First-principles data

At the LAK level, monoclinic KClO3 (P21/m) shows a lattice constant a of 4.585 Å, a lattice constant b of 5.514 Å, a lattice constant c of 6.760 Å and a cell angle β of 107.36 degrees. As measured, KClO3 (P21/m) has a = 4.657, b = 5.591, c = 7.099 Å (single crystal, single-crystal X-ray diffraction, on the paper's own axes).

At the DFT-r2SCAN level, cubic Ca3 In1 O1 (Pm-3m, no. 221) shows a lattice constant a of 4.862 Å, a density of 3.627 g/cm³, a mean distance to the nearest neighbour of 2.633 Å, a shortest distance from In to its first shell of neighbours of 3.438 Å and a longest distance from In to its first shell of neighbours of 3.438 Å.

According to DFT-r2SCAN, monoclinic Au2 Cu1 In4 (C2/m, no. 12) (under an applied pressure of 1 GPa) (remark: doubtful) has a lattice constant a of 12.54 Å.

At the DFT-r2SCAN level, WTiSi3C5 (P3m1) shows a lattice constant a of 3.130 Å, a lattice constant c of 13.47 Å, a density of 5.463 g/cm³ and a mean distance to the nearest neighbour of 1.922 Å.

According to DFT-r2SCAN, η-AuSn4 (Ccce, no. 68) (-1.6% [001] uniaxial strain) has a lattice constant a of 6.524 Å, a lattice constant b of 12.10 Å, a lattice constant c of 6.428 Å, a density of 8.792 g/cm³, a mean distance to the nearest neighbour of 2.891 Å and a shortest distance from Au to its first shell of neighbours of 2.891 Å. Measurements on AuSn4 (Ccce) find a = 6.516 Å (298 K, Bond X-ray diffractometry, on the paper's own axes). Measurements on unstrained AuSn4 (Aea2) find a density of 8.931 g/cm³ (297.8 K, specific gravity of alloy at this composition).

At the DFT-r2SCAN level, monoclinic Cd1 Cu2 Se1 Sn1 Te3 (Cm, no. 8) (-2% [100] uniaxial strain) shows a lattice constant a of 8.526 Å, a lattice constant b of 8.713 Å, a lattice constant c of 7.460 Å, a density of 5.962 g/cm³, a mean distance to the nearest neighbour of 2.539 Å and a shortest distance from Te to its first shell of neighbours of 2.566 Å.

At the r²SCAN+D3(BJ) level, trigonal Pt1 S6 Se2 Sn3 (P3m1, no. 156) (+2.4% [11-20] uniaxial strain) shows a lattice constant a of 3.675 Å, a lattice constant c of 23.31 Å, a density of 5.411 g/cm³, a mean distance to the nearest neighbour of 2.537 Å, a shortest distance from Sn to its first shell of neighbours of 2.553 Å and a longest distance from Sn to its first shell of neighbours of 2.681 Å.

According to DFT-r2SCAN, As-site Si (site 4 of 4) in orthorhombic As4 Ga7 P1 Sb2 (Imm2, no. 44) (1 in every 8 substituted) has a lattice constant a of 4.074 Å, a lattice constant b of 4.074 Å, a lattice constant c of 40.43 Å, a mean distance from the doped site to its 4 nearest neighbours of 2.399 Å and a change in volume per atom of -0.212 %.

At the DFT-PBEsol level, orthorhombic silicon carbide (SiC) (Imm2, no. 44) shows a lattice constant a of 3.085 Å, a lattice constant b of 9.347 Å, a lattice constant c of 4.501 Å, a density of 3.078 g/cm³, a mean distance to the nearest neighbour of 1.753 Å and a shortest distance from Si to its first shell of neighbours of 1.901 Å. Measurements on SiC (4-layer polytype, P63mc) find a density of 3.21 g/cm³ (ceramic, sintered, mixed 4H/6H, powder with 0.6 wt% O).

According to optB88-vdW, half-Heusler TiCoSn has a lattice constant a of 5.936 Å. Experimentally, it has a = 5.997 Å (C1_b half-Heusler, 298 K).

At the DFT-r2SCAN level, Sc4FeCo3 (Fmmm) shows a lattice constant a of 6.201 Å, a lattice constant b of 6.204 Å, a lattice constant c of 12.40 Å, a density of 5.743 g/cm³, a mean distance to the nearest neighbour of 2.681 Å and a mean distance from Sc to its 8 nearest neighbours of 2.685 Å.

At the DFT-r2SCAN level, γ′-tetracobalt nitride shows a lattice constant a of 3.704 Å, a density of 8.159 g/cm³ and a mean distance to the nearest neighbour of 2.006 Å. Experiment gives Co4N (Pm-3m) a = 3.738 Å.

According to DFT-r2SCAN, orthorhombic Fe8 Mn1 Ni3 (Pmmm, no. 47) (under an applied pressure of 5 GPa) has a lattice constant a of 3.989 Å, a lattice constant b of 4.014 Å, a lattice constant c of 8.546 Å, a density of 8.225 g/cm³, a mean distance to the nearest neighbour of 2.442 Å and a shortest distance from Ni to its first shell of neighbours of 2.443 Å.

According to DFT-r2SCAN, trigonal Al3 Ni1 Ru2 (P-3m1, no. 164) (under an applied pressure of 5 GPa) has a lattice constant a of 4.133 Å, a lattice constant c of 5.042 Å, a density of 7.608 g/cm³, a mean distance to the nearest neighbour of 2.500 Å, a shortest distance from Ru to its first shell of neighbours of 2.490 Å and a longest distance from Ru to its first shell of neighbours of 2.552 Å.

According to DFT-PBEsol, orthorhombic Ag1 Fe2 Sb1 Te4 (Aem2, no. 39) (biaxially strained by +2.4% in the (001) plane) has a lattice constant a of 8.913 Å, a lattice constant b of 8.991 Å, a lattice constant c of 11.69 Å, a density of 6.037 g/cm³, a mean distance to the nearest neighbour of 2.584 Å and a shortest distance from Fe to its first shell of neighbours of 2.509 Å.

According to LAK, SmAlO3 (Pnma) has a lattice constant a of 5.322 Å, a lattice constant b of 7.523 Å and a lattice constant c of 5.319 Å. In experiments on SmAlO3 (Pnma), a = 5.29, b = 7.474, c = 5.291 Å (diffraction, on the paper's own axes).

At the DFT-r2SCAN level, monoclinic Al1 Ga3 N3 P1 (Pm, no. 6) (-0.8% [100] uniaxial strain) shows a lattice constant a of 5.383 Å, a lattice constant b of 3.325 Å, a lattice constant c of 5.816 Å, a density of 4.932 g/cm³, a mean distance to the nearest neighbour of 1.989 Å and a shortest distance from P to its first shell of neighbours of 2.208 Å.

At the DFT-PBEsol level, cubic Cr1 Ir1 Ti1 Zn1 (F-43m, no. 216) shows a lattice constant a of 6.039 Å, a density of 10.78 g/cm³, a mean distance to the nearest neighbour of 2.615 Å and a shortest distance between two atoms of 2.615 Å.

At the DFT-r2SCAN level, Nb substituting for Hf (next to 12 Al, 1 Hf and 3 Ti) in Hf3TiAl8 (R3m) (1 in 12) shows a lattice constant a of 5.216 Å, a lattice constant c of 25.54 Å, a mean distance from the doped site to its 16 nearest neighbours of 3.070 Å and a change in volume per atom of -0.520 %.

According to DFT-r2SCAN, Cu-site Ag (site 2 of 2) in orthorhombic copper(II) tantalate (CuTa2O6) (Immm, no. 71) (1 in every 4 substituted) has a lattice constant a of 7.493 Å, a lattice constant b of 7.582 Å, a lattice constant c of 7.618 Å, a mean distance from the doped site to its 4 nearest neighbours of 2.138 Å and a change in volume per atom of 1.736 %.

According to revTPSS, orthorhombic Ga1 Y1 (Cmcm, no. 63) has a lattice constant a of 4.286 Å, a lattice constant b of 10.842 Å and a lattice constant c of 4.036 Å. Measurements on Ga1 Y1 (Cmcm) find a = 4.302, b = 10.86, c = 4.073 Å (diffraction, on the paper's own axes).

According to vdW-DF-cx, D88 pentatitanium trisilicide has a lattice constant a of 7.424 Å and a lattice constant c of 5.079 Å. When it is measured, a = 7.465, c = 5.162 Å (Mn5Si3 type).

According to DFT-r2SCAN, cubic cesium hexachloroselenate (Cs2SeCl6) (Fm-3m, no. 225) has a lattice constant a of 10.40 Å. Experiment gives it a = 10.28 Å (K2PtCl6 type (J1_1)).

At the DFT-r2SCAN level, AuBiOSe (Cmme) shows a lattice constant a of 5.667 Å, a lattice constant b of 5.708 Å, a lattice constant c of 9.724 Å, a density of 10.58 g/cm³, a mean distance to the nearest neighbour of 2.436 Å and a mean distance from Se to its 2 nearest neighbours of 2.514 Å.